Calculated properties

## Y5Pd4Cu (P4/mmm)
r²SCAN results
single-crystal elastic constant C11: 140 GPa
single-crystal elastic constant C12: 66.8 GPa
single-crystal elastic constant C13: 69.8 GPa
single-crystal elastic constant C33: 134 GPa
single-crystal elastic constant C44: 31.8 GPa
single-crystal elastic constant C66: 33.0 GPa

## Ce3InS6 (P21212)
r²SCAN results
m*h,∥c: 16 mₑ

## Mg6Sn2Si (Immm), at 300 K
r²SCAN results
Λ_median of heat-carrying phonons: 55 nm
median phonon group velocity (heat-carrying modes): 2.8 km/s
τ_median of heat-conducting phonons: 18 ps

## Ce2Ni7P4 (Pmn21)
r²SCAN results
E_form: -0.89 eV atom⁻¹

## zirconium oxide (Pca21), Zr-site In, in the growth that favours it most
r2SCAN with HSE06 band edges results
remark: further charges may be stable
formation energy for EF in the middle of the band gap: 0.16 eV

## K2Zr(BO3)2 (R-3m), Nd on K's site
r2SCAN with HSE06 band edges results
remark: further charges may be stable
zero-phonon line energy E_ZPL for capture of a hole by the defect with charge +1: 4.31 eV
Franck-Condon shift dFC for capture of a hole by a center of charge +1: 1.05 eV
mean phonon energy ħω for hole capture at q = +1: 77 meV
Huang–Rhys factor (lower bound) for hole capture in the +1 charge state: 13.8
classical barrier ΔEb for non-radiative hole capture in the +1 charge state: 2.52 eV
peak emission energy Eem for hole capture at charge +1 (if radiative): 3.26 eV

## La6Co2Sb (Immm)
r²SCAN results
E_form: -0.28 eV atom⁻¹

## Sc2Co3Cu (R-3m)
r²SCAN results
cell volume per atom: 14.0 Å^3/atom

## LiTlY2S4 (Cmcm)
r²SCAN results
electron m* (∥ a): 0.33 mₑ
electron effective mass along [010]: 0.90 mₑ
electron effective mass along the c axis: 4.1 mₑ

## CsLa2CuSeS3 (Cmcm)
r2SCAN+rVV10 shifted to the HSE06 gap results
calculated absorption onset relative to the band gap: 1.29 eV
threshold energy for direct absorption of 10 per micrometer: 3.35 eV
direct absorption coefficient at 589 nm: 0.59 per μm
limiting efficiency of a 0.5-micrometre-thick solar cell based on the direct absorption spectrum: 9.8 %

## SrLa5In4 (P4/mmm)
r²SCAN results
La 5d PDOS per atom integrated over occupied states: 2.2
band center ε_5d − EF of occupied La states: -1.48 eV
La 4f PDOS per atom integrated over occupied states: 0.1
band center ε_4f − EF of occupied La states: -0.93 eV
In 5s PDOS per atom integrated over occupied states: 1.2
band center ε_5s − EF of occupied In states: -5.37 eV

## P21/c Pd7Se2(10-1) on Fm-3m Au(111)
r2SCAN+rVV10 results
work of separation W_sep: 2.21 J m-2
shortest interatomic distance across the interface: 2.58 Å
ΔΦ (Pd7Se2 relative to Au): -0.367 eV

## HfTaGe (Fmmm)
GGA-PBEsol results
lowest optical-branch frequency at the BZ center (negative for an imaginary mode): 97.78 cm⁻¹
e-ph coupling constant: 0.390
electronic mean free path at room temperature: 5.033 nm

## NbW3S4Se4 (P-6m2), -3% biaxial strain in the (0001) plane
DFT-LDA results
electronic density of states near the Fermi level (within about 0.4 eV): 0.265 states/eV per atom

## monoclinic wolframite-type cupric tungstate
PBEsol+U results
largest ωLO among the polar modes: 924 cm⁻¹

## Ca2AlAsO6 (P21/c), neutral O vacancy
r²SCAN results
change in total cell magnetization due to one vacancy: 0.00 Bohr magnetons

## Ba2Cu2GaF12 (P-1), at 300 K
r²SCAN results
κ_lat (a axis): 1.8 W/m·K
lattice contribution to the b-axis thermal conductivity: 1.7 W/m·K
LTC along the c-axis: 1.6 W/m·K

## CaMg3Ir (P21/m)
r²SCAN results
Ca-3d N(EF) per eV per Ca atom: 0.29
Ir-5d N(EF) per eV per Ir atom: 0.37

## LaZnSi2 (P21/m)
SevenNet-0 (machine-learned potential) results
E_form: -0.53 eV atom⁻¹

## Mg4La2NdPd4 (Immm)
MACE-MPA-0 (machine-learned potential) results
cell volume per atom: 22.9 Å^3/atom

## ScCu2Zn4 (I4/mmm)
r²SCAN results
λ_dip (reflectance): 440 nm
reflectance at the dip: 50 %

## Nb3S4 (P63/m)
HSE12s results
electronic density of states near the Fermi level (within about 0.4 eV): 0.313 states/eV per atom

## Pb3MgNb2O9 (Cm)
r2SCAN shifted to the HSE06 gap results
long-wavelength index of refraction: 2.35
ε∞: 5.52
RI at 589 nm: 2.44
optical anisotropy Δn in the long-wavelength limit: 0.080
optical anisotropy Δn (589 nm): 0.098
νd: 21
experiment: Pb3MgNb2O9 (cubic perovskite (average), B-site disordered relaxor, Pm-3m): electronic permittivity 5.83 (single crystal, fit of IR reflectivity); Pb3MgNb2O9 (perovskite, Pm-3m): refractive index 2.56 (single crystal)

## C8H6Cl4CuN4 (P21/c)
r2SCAN+rVV10 results
energy above the hull (EAH): 276 meV/atom
cohesive energy Ec: 4.65 eV atom⁻¹
density ρ: 2.14 g/cm³

## RbTbO2 (R-3m)
r²SCAN results
average Bader volume of Rb: 23.1 Å^3
average Bader volume of Tb: 14.4 Å^3
average Bader volume of O: 15.9 Å^3

## orthorhombic Cu2MgSiS4(010) covered by tetragonal Bi2O2Se(101)
r2SCAN+rVV10 results
work of separation W_sep: 0.434 J m-2
shortest interatomic distance across the interface: 2.09 Å
interfacial dipole: -0.715 eV

## Zr2Ru3Sb2 (R3m), Ru-99 Moessbauer spectrometry
r²SCAN results
mean isomer shift δ with respect to metallic ruthenium: -0.54 mm/s

## BiMnFeCmO6 (P21)
r2SCAN+U results
size of the Mn NMR quadrupolar coupling CQ: 6.48 MHz
maximum manganese nuclear quadrupole resonance (NQR) frequency: 1.87 MHz
principal EFG component Vzz at the Fe site: 19.3 ×10²¹ V/m²
EFG asymmetry (Fe): 0.29

## (001) PdAgF4 surface (P21/c), 11.2 Å film
r2SCAN+SOC results
remark: doubtful: it includes the strain energy of another functional's geometry
E_surf: 0.36 J m-2

## BaNb3O6 (P-62m)
GGA-PBEsol results
rigidity modulus: 67 GPa
E: 170 GPa

## GaSe2 (P-1), two-dimensional (2D) nanosheet, 1 layer
TPSS results
E_vac − E_CBM: 3.86 eV

## Cu2NbO4F (C2)
r²SCAN results
calculated E_gap: 0.51 eV